| crystal | symmetry | case | measured | functional | remark | result |
|---|---|---|---|---|---|---|
| Sr2MnO3 | Immm, No. 71 | -1% strain applied along the [010] axis | - | r2SCAN meta-GGA | - | lowest optical phonon at the zone centre (negative if imaginary) 125.9 cm⁻¹ |
| ordered ZrI1.5Br0.5 | Pmn21, No. 31 | - | - | r2SCAN+rVV10 | - | energy above hull 13 meV/atom; cohesive energy 4.12 eV/atom; density 5.78 g/cm³; formation energy with spin-orbit coupling -1.138 eV/atom |
| LiZnN | F-43m | - | - | r2SCAN shifted to the HSE06 gap | - | direct absorption at 589 nm 4.9 per μm; efficiency of an ideal solar cell 0.5 μm thick by direct absorption 24.3 % |
| Ra2HfSe2S2 | I4/mmm, No. 139 | - | - | r2SCAN+rVV10 | - | hole mass (in the ab plane) 3.0 m_e; hole mass (along c) 0.42 m_e |
| molybdic oxide | R3c, No. 161 | - | MoO3 (Pnma): volume = 12.69 Å³/atom (diffraction) | r2SCAN+rVV10 | - | volume 12.8 Å³/atom |
| TlHfPS5 | P-1 | - | - | r2SCAN+rVV10 | - | theoretical least direct gap 2.27 eV; theoretical band gap with spin-orbit coupling 2.13 eV |
| ZrTaSn | I4/mmm, No. 139 | - | - | r2SCAN meta-GGA | - | quadrupole coupling size (Ta) 1011 MHz; highest NQR line (Ta) 217 MHz; field gradient Vzz (Sn) -3.07 ×10²¹ V/m²; field gradient's asymmetry (Sn) 0.00 |
| Ga4NP2As | Pmm2, No. 25 | - | - | HSE06 hybrid DFT | - | energy of formation -0.32 eV/atom |
| Sr3BiMnFeTa2O12 | Cc, No. 9 | - | - | r2SCAN meta-GGA | - | largest altermagnetic splitting 0.14 eV; mean altermagnetic splitting 0.037 eV; lead of the best altermagnetic order over the best other 12.9 meV per magnetic atom |
| W2S2SeTe | Cm, No. 8 | 2D sheet, 1L nanosheet | - | r2SCAN+D3(BJ) | - | cleavage energy 0.41 J/m2 |
| Zn2InPN4 | Pmn21, No. 31 | - | - | r2SCAN meta-GGA | - | mean phonon frequency (Zn) 188 cm-1; mean phonon frequency (In) 162 cm-1; mean phonon frequency (P) 550 cm-1; mean phonon frequency (N) 599 cm-1 |
| TiNbRu3Ga | Amm2, No. 38 | - | - | DFT (PBEsol) | - | elastic Debye temperature 459.3 K |
| La5Pt2Al3 | Cmcm | - | - | r2SCAN meta-GGA | - | theoretical band gap with spin-orbit coupling 0.00 eV |
| Ba3ZnIrO6 | C2/c, No. 15 | - | - | r2SCAN meta-GGA | - | elastic constant (C46) -21.4 GPa |
| BaAu3Si2 | C2/m, No. 12 | - | - | r2SCAN meta-GGA | - | resistivity times mean free path along worst axis 37.7 ×10⁻¹⁶ Ω m² |
| silicon dioxide | Ia-3d, No. 230 | - | SiO2 (amorphous): electron mass = 0.5 m_e (film, tunnelling effective mass, thermally grown thin oxide, Fowler-Nordheim tunnelling) | r2SCAN meta-GGA | - | mean electron mass 0.55 m_e |
| MgPdInSn | P3m1 | - | - | r2SCAN meta-GGA | - | theoretical band gap 0.00 eV |
| FeWN2 | P63mc | - | - | r2SCAN meta-GGA | - | lead of parallel spins over the best other order -15 meV per magnetic atom |
| CuCdGaS3 | Cm, No. 8 | at 300 kelvin | - | r2SCAN meta-GGA | - | frequency below which heat is carried in 100 nm grains (50%) 48 cm-1; frequency below which heat is carried in 100 nm grains (90%) 111 cm-1 |
| Ba2V3CrAs4 | P42/mcm, No. 132 | double counting: fixed, bands: pbesol, kelvin: 600 | - | PBEsol+DMFT at 600 K with a fixed double counting, paramagnetic | - | paramagnet's gap by DMFT 0.0 eV; paramagnet's largest lasting local moment along one axis by DMFT 3.26 μB; largest instantaneous local moment along one axis by DMFT 3.59 μB |
| I4/mmm TiAl3(001)/Fm-3m LaSe(100) interface | - | - | - | r2SCAN+rVV10 | - | work of separation 1.61 J/m²; shortest distance across 2.52 Å; contact potential 1.98 eV |
| fergusonite lanthanum orthoniobate | - | - | band gap = 4.35 eV (monoclinic fergusonite, powder, UV-vis diffuse reflectance) | DD-RSH-CAM | - | theoretical widest gap near the Fermi level 6.631 eV; theoretical gap between filled and empty levels 6.631 eV |
| tritin tetraoxide | Pbam, No. 55 | electrons in the conduction band | - | r2SCAN + spin-orbit coupling | - | Seebeck coefficient at 600 K (doping 1e+18 per cm³) -684 μV/K; Seebeck coefficient at 600 K (doping 1e+19 per cm³) -486 μV/K; Seebeck coefficient at 600 K (doping 1e+20 per cm³) -290 μV/K; Seebeck coefficient at 600 K (doping 1e+21 per cm³) -106 μV/K |
| W2ReSSe5 | Cm, No. 8 | - | - | DFT-LDA | - | density of states within about 0.2 eV of the Fermi level 0.433 states/eV per atom |
| Tc(SeO3)2 | P21/c, No. 14 | - | - | r2SCAN meta-GGA | - | hole mass (at 18° from the normal to the bc plane) 1.9 m_e; hole mass (along b) 3.6 m_e; hole mass (at 18° from c) 13 m_e |
| magnesium germanium diphosphide | I-42d, No. 122 | - | MgGeP2 (sphalerite, F-43m): band gap = 2.0 eV | dielectric-dependent hybrid r2SCAN | - | theoretical band gap with spin-orbit coupling 2.29 eV |
| Zr2NbSe4 | C2/m | - | - | r2SCAN meta-GGA | - | plasma frequency 2.55 eV; rms Fermi velocity 4.13 ×10⁵ m/s; resistivity times mean free path 32.3 ×10⁻¹⁶ Ω m²; lowest plasma frequency 1.89 eV; highest plasma frequency 2.87 eV; resistivity times mean free path along best axis 25.6 ×10⁻¹⁶ Ω m² |
| gamma-manganese(IV) oxide | C2/m, No. 12 | (0 0 1)-oriented surface, 6.0 Å thick film | - | DFT-LDA | not the ground state | largest spin moment on one atom 2.954 μB |
| VO2 | Pnma | - | VO2 (semiconducting (low-temperature), P21/c): Debye temperature = 750 K (150 to 300 K, calorimetric, heat capacity) | r2SCAN+U | - | bulk over shear modulus 0.63; longitudinal sound speed 4.00 km/s; transverse sound speed 2.86 km/s; mean sound speed 3.09 km/s; Debye temperature 372 K; minimum lattice thermal conductivity 0.88 W/(m K) |
| LuGG garnet | - | interstitial Ga (Ga_{i}) | - | r2SCAN with HSE06 band edges | - | unpaired electrons (charge +3) 0.00; unpaired electrons (charge +2) 1; unpaired electrons (charge +1) 0.00 |
| C26H38Cl2N2O4Ru2 | P-1, No. 2 | - | - | HSE06 hybrid DFT | - | theoretical least direct gap 3.34 eV; theoretical band gap with spin-orbit coupling 3.32 eV |
| Cs4SBrF | P21/m, No. 11 | - | - | r2SCAN+rVV10 | - | hole mass (along b) 12 m_e; hole mass (along a) 27 m_e |